We ran r²SCAN+rVV10 on monoclinic Cs2GeSbOS3I in P21 and found that its average volume per atom is 31 Å³ per atom.
We ran PET-MAD-S 1.6 (machine-learned potential) on In2B3As2Sb3 in Imm2 and found that its average volume per atom is 22 Å³ per atom.
We ran r2SCAN on tetragonal Rh5Cu in P4/mmm and found that its average volume per atom is 13 Å³ per atom.
When HfZrCu in P4/mmm is calculated with HSE12+SOC, the average volume per atom is 19 Å³ per atom.
When trigonal SrCuTeO6 in P-31c (biaxial ε_∥ = +0.8%, (0001) plane) is calculated with PBEsol, the average volume per atom is 14 Å³ per atom.
We ran r2SCAN on cubic HfTaC2 in Fd-3m and found that its average volume per atom is 12 Å³ per atom.
We ran HISS on Hg2ZnSSe2 in P3m1 and found that its average volume per atom is 26 Å³ per atom.
We ran r2SCAN on monoclinic Ag2BiAsO6 in C2 (uniaxial [100] strain of -1.2%) and found that its average volume per atom is 14 Å³ per atom.
We ran r2SCAN on tetragonal Sr5In2Ge in I4/mcm and found that its average volume per atom is 37 Å³ per atom.
When cubic MgScCuZn in P-43m is calculated with PBEsol, the average volume per atom is 17 Å³ per atom.
When monoclinic MnCu2Au6 in C2/m is calculated with r2SCAN, the average volume per atom is 16 Å³ per atom.
When LaInTe2 in R3m (-2% uniaxial strain along [11-20]) is calculated with PBEsol, the average volume per atom is 36 Å³ per atom.
When tetragonal ordered AlP0.5As0.5 in P-4m2 (uniaxial [001] strain of -2.4%) is calculated with r2SCAN, the average volume per atom is 21 Å³ per atom.
When orthorhombic BaSrZnBi2 in Cmc21 is calculated with PBEsol, the average volume per atom is 34 Å³ per atom.
We ran r2SCAN on orthorhombic Pt3AgCu4 in Pmm2 (uniaxial [010] strain of -1%) and found that its average volume per atom is 14 Å³ per atom.
When orthorhombic Na2B5C2N3 in C2221 is calculated with r2SCAN, the average volume per atom is 11 Å³ per atom.
We ran r2SCAN on monoclinic La4AuGa in P21/m and found that its average volume per atom is 30 Å³ per atom.
When monoclinic Na2Co2MnO6 in C2/m is calculated with r²SCAN+U, the average volume per atom is 10 Å³ per atom.
When NaH in P63/mmc is calculated with PBEsol, the average volume per atom is 16 Å³ per atom. As measured, NaH (Fm-3m) has a volume of 14.53 Å³/atom (diffraction).
We ran r²SCAN-L on tetragonal W2RuCo in P4/mmm and found that its average volume per atom is 14 Å³ per atom.
When monoclinic SrMoO4 in C2/m is calculated with HSE06, the average volume per atom is 19 Å³ per atom. Measurements on SrMoO4 (I41/a) find a volume of 14.64 Å³/atom (298 K, diffraction).
We ran r²SCAN+rVV10 on monoclinic HgIn2Te2 in P21/m and found that its average volume per atom is 30 Å³ per atom.
We ran PET-MAD-S 1.6 (machine-learned potential) on cubic Au3As in Pm-3m and found that its average volume per atom is 29 Å³ per atom.
We ran r2SCAN on monoclinic Pt2O3 in Cm and found that its average volume per atom is 11 Å³ per atom.
When monoclinic CsKPuBr6 in Cc is calculated with r²SCAN+U, the average volume per atom is 38 Å³ per atom.
When orthorhombic KYTiO4 in Pbcm is calculated with r2SCAN, the average volume per atom is 13 Å³ per atom.
When tetragonal NpRh2Ge2 in I4/mmm (biaxial ε_∥ = +1%, (110) plane) is calculated with CHGNet 0.3.0 (machine-learned potential), the average volume per atom is 18 Å³ per atom.
We ran r2SCAN on Mg2GaGe in P21/m and found that its average volume per atom is 20 Å³ per atom.
When hexagonal AuB2 in P6/mmm is calculated with AM05, the average volume per atom is 11 Å³ per atom. When it is measured, the volume is 10.02 Å³/atom (diffraction).
When cubic Pu3F8 in Pm-3m is calculated with r2SCAN, the average volume per atom is 17 Å³ per atom.
When hexagonal BaAg4O3 in P-6c2 is calculated with r2SCAN, the average volume per atom is 17 Å³ per atom.
We ran r2SCAN on orthorhombic Li2MnH4 in Cmmm and found that its average volume per atom is 10 Å³ per atom.